Calculated properties

Task: estimate the DFT (LDA) result for LuNiBC (space group P4/nmm).
Answer: formation energy -0.6 eV/atom

Q: What does DFT-r2SCAN give for Rb4CoS4 (space group P-421c)?
A: The magnetic moment per atom is 0.0 μ_B/atom.

Q: What does DFT-r2SCAN give for Mn2Os7C (space group P-6m2)?
A: The magnetic moment per atom is 0.0 μ_B/atom.

Task: estimate the DFT-HSE06 result for rhombohedral LaAlO3 (space group R-3c).
Answer: calculated E_g (direct) 5.37 eV
Experiment gives it a band gap of 5.6 eV (perovskite).

Task: estimate the DFT-PBE result for InGaAl2N4 (space group Pm).
Answer: CBM effective mass 0.21 mₑ

Task: estimate the r2SCAN+D3 result for Ca(ClO4)2·4H2O (space group Fddd).
Answer: average volume per atom 11 Å³/atom

Q: What does DFT-HSE06 give for HeAlF3 (space group Fd-3m)?
A: The calculated band-gap energy is 11.4 eV.

Q: What does DFT (LDA) give for CaF2 (space group Fm-3m)?
A: The average volume per atom is 13 Å³/atom.
In the lab, it shows a volume of 13.59 Å³/atom (298 K, diffraction).

Task: estimate the DFT-HSE06 result for CdPbPo2 (space group P-421m).
Answer: calculated E_g (direct) 0.33 eV

Task: estimate the HSE06@PBE result for zinc-blende InP (-0.75% isotropic strain within the (001) plane).
Answer: calculated smallest valence-to-conduction band gap at the same k-point 1.346 eV
Measurements on unstrained InP (cubic, F-43m) find a band gap of 1.34 eV (293 K).

Q: What does DFT-r2SCAN give for KNiPS4 (space group I4/mcm)?
A: The average volume per atom is 26 Å³/atom.

Task: estimate the DFT-PBE result for ReOs3 (space group P63/mmc).
Answer: magnetic moment per atom 0.0 μ_B/atom

Task: estimate the PBEsol+DMFT at 600 K, paramagnetic result for LiVO2 (space group I41/amd) (double counting: following, kelvin: 600).
Answer: paramagnetic bandgap E_g calculated with DMFT 0.0 eV, maximum single-axis long-lived local moment of the paramagnetic phase from DMFT 1.8 μB and largest instantaneous local magnetic moment along one axis from DMFT 2.12 μB

Q: What does DFT-r2SCAN give for CeNbN3 (space group P21/m)?
A: The calculated band-gap energy is 1.3 eV.

Task: estimate the PBE force theorem result for Lu2Co17 (space group R-3m) (transition: Curie).
Answer: Curie–Weiss temperature from the magnetic force theorem 1514 K, spin-wave bandwidth (magnetic force theorem) 692 meV and spin-wave stiffness D from the magnetic force theorem 742 meV Å²

Q: What does DFT-r2SCAN give for Pb2AlSbO6 (space group Fm-3m)?
A: The magnetic moment per atom is 0.0 μ_B/atom.

Task: estimate the DFT-HSE06 result for SiP2OF2 (space group P1).
Answer: calculated E_g (direct) 1.54 eV

Task: estimate the r2SCAN+rVV10 result for cubic GaSb.
Answer: density 5.59 g/cc, E_hull (compound itself excluded from the hull) -206 meV/atom and E_coh per atom 3.12 eV/atom
As measured, it has a density of 5.61 g/cm³ (300 K) and a cohesive energy of 134 kcal/mol.

Q: What does DFT-PBE give for NaB2F7 (space group C2)?
A: The density is 1.74 g/cc, the E_hull (compound itself excluded from the hull) is 3 meV/atom and the E_coh per atom is 5.06 eV/atom.

Task: estimate the DFT (LDA) result for half-Heusler ZrRuSb.
Answer: density of states within about 0.2 eV of the Fermi energy 1.353 states/eV per atom and Fermi-surface average of v_F 2.807 10⁵ m/s

Q: What does DFT-r2SCAN give for Mg2B3C (space group P-6m2)?
A: The formation energy is -0.1 eV/atom.

Task: estimate the PBEsol with the coupling to phonons result for CaPt3P (space group P4mm).
Answer: electronic specific heat coefficient γ 10.31 mJ/(mol K²)

Q: What does DFT-PBEsol give for In2AlN3 (space group P-3m1)?
A: The average volume per atom is 11 Å³/atom.

Task: estimate the PBEsol+DMFT at 600 K with a fixed double counting result for FePd (space group Pmmm) (double counting: fixed, kelvin: 600).
Answer: magnetic-ion contribution to the states at the poorer edge of the DMFT gap (0 if there is no gap or a wide band sets it) 0.0 %